First-principles data

C2 Cr1 Sc1 (space group P4/nmm) | PET-OMat-S (machine-learned potential) | energy of formation -0.30 eV per atom
Ba1 Ca1 Ga1 Pt1 (space group Amm2) | DFT (r2SCAN) | energy of formation -0.72 eV per atom
Fe1 O6 Re1 Sr2 (space group C2/m) | r2SCAN+U | energy of formation -2.49 eV per atom
ordered IrSn0.5Ge0.5 (space group P-6m2), (1,1) superlattice | PET-OMat-S (machine-learned potential) | energy of formation -0.21 eV per atom
P2 Re1 Rh1 (space group C2/m) | r2SCAN+rVV10 | energy of formation -0.47 eV per atom
MgIn2VF6 (space group Fm-3m) | r2SCAN+U | energy of formation -2.73 eV per atom
Zr2PtRu3Si4 (space group P-4m2) | SCAN (remark: doubtful: it includes the strain energy of another functional's geometry) | energy of formation -0.87 eV per atom
Br2 Sr1 (space group P63/mmc) | AM05 | energy of formation -2.32 eV per atom [observed: Br2 Sr1 (P4/n): formation enthalpy = -716 kJ/mol (298 K)]
Al4 Mn1 Pd2 (space group R-3m) | DFT (r2SCAN) | energy of formation -0.64 eV per atom
Al7 Ga1 La8 O24 (space group Pm-3m) | r2SCANh | energy of formation -3.56 eV per atom
As2 La4 P1 (space group Cmcm) | r2SCAN+rVV10 | energy of formation -1.48 eV per atom
Cs1 Np1 S3 (space group Pm-3m) | r2SCAN+rVV10 | energy of formation -1.53 eV per atom
As2 Na1 Pb2 Rb1 (space group P3m1) | r2SCAN+rVV10 | energy of formation -0.41 eV per atom
H1 Hf1 Se1 Ti1 (space group P4/nmm) | r2SCAN+rVV10 | energy of formation -0.84 eV per atom
Al1 Cr2 La1 O6 (space group R3) | hybrid DFT (HSE06) (remark: not the ground state) | energy of formation -2.76 eV per atom
Ba1 Fe12 O19 (space group P63/mmc) | r2SCAN+U | energy of formation -1.81 eV per atom
In1 Rh4 Ti3 (space group R-3m) | DFT (r2SCAN) | energy of formation -0.79 eV per atom
Ga4 Ir3 La2 Ru1 (space group P-4m2) | DFT (r2SCAN) | energy of formation -0.74 eV per atom
Ag3 Sn1 (space group I4/mmm) | hybrid DFT (HSE06) (remark: doubtful: it includes the strain energy of another functional's geometry) | energy of formation -0.01 eV per atom [observed: Ag3 Sn1 (Pmmn): formation enthalpy = -18.76 kJ/mol (298.15 K, solid-state EMF at 327-427 K)]
perovskite KUO3 | DFT (r2SCAN) | energy of formation -3.20 eV per atom [observed: formation enthalpy = -1522.9 kJ/mol (powder, 298.15 K, solution calorimetry)]
MgCd2Se3 (space group Imm2) | r2SCAN+rVV10 | energy of formation -0.97 eV per atom
NaGeTaO5 (space group C2/c) | DFT (r2SCAN) | energy of formation -2.50 eV per atom
orthorhombic Ba2SiO4, geometry optimized with r2SCAN | RPA | energy of formation -3.30 eV per atom [observed: formation enthalpy = -2287.8 kJ/mol, or -3.3874 eV/atom (298 K)]
Ga5P2As3 (space group Imm2) | DFT (r2SCAN) | energy of formation -0.48 eV per atom